Computed values

| Compound | Symmetry | System | Functional | Result | experiment |
|---|---|---|---|---|---|
| rhombohedral calcium magnesium telluride Ca4MgTe5 | R-3m | under 3 GPa | HSE06 | unit cell dimension a 4.350 Å; unit-cell parameter c 53.48 Å; density ρ 4.675 g/cm3; average nearest-neighbor distance 3.063 Å; shortest bond length from Te to its first coordination sphere 2.964 Å; longest Te–neighbour distance in the first coordination sphere 3.125 Å | - |
| cubic lithium copper titanium sulfide LiCu3TiS4 | P-43m | - | BLYP | unit cell dimension a 5.631 Å | a = 5.506 Å (single crystal, 293 K, single-crystal X-ray diffraction) |
| monoclinic K4H2ClBr | P2/m | - | r²SCAN | unit cell dimension a 7.460 Å; unit-cell parameter b 4.306 Å; unit-cell parameter c 7.513 Å | - |
| orthorhombic CoCu4Al7 intermetallic | Cmm2 | - | r²SCAN | unit cell dimension a 4.644 Å; unit-cell parameter b 8.347 Å; unit-cell parameter c 8.520 Å; density ρ 5.048 g/cm3; average nearest-neighbor distance 2.404 Å | - |
| tetragonal Mg8Ag6AlGa intermetallic | I4/mmm | - | r²SCAN | unit cell dimension a 4.742 Å; unit-cell parameter c 25.91 Å; density ρ 5.349 g/cm3; average nearest-neighbor distance 2.854 Å | - |
| RhPtAg | P4/nmm | - | r²SCAN | unit cell dimension a 2.759 Å; unit-cell parameter c 12.07 Å | - |
| B11 AgTi | P4/nmm | - | B3LYP | unit cell dimension a 2.942 Å; unit-cell parameter c 8.304 Å | a = 4.11 Å (tP4) |
| monoclinic ScAu5 intermetallic | C2/m | - | PBEsol | unit cell dimension a 9.203 Å; unit-cell parameter b 4.068 Å; unit-cell parameter c 5.812 Å; density ρ 16.46 g/cm3; average nearest-neighbor distance 2.870 Å; cell angle beta (conventional cell) 107.2 deg | - |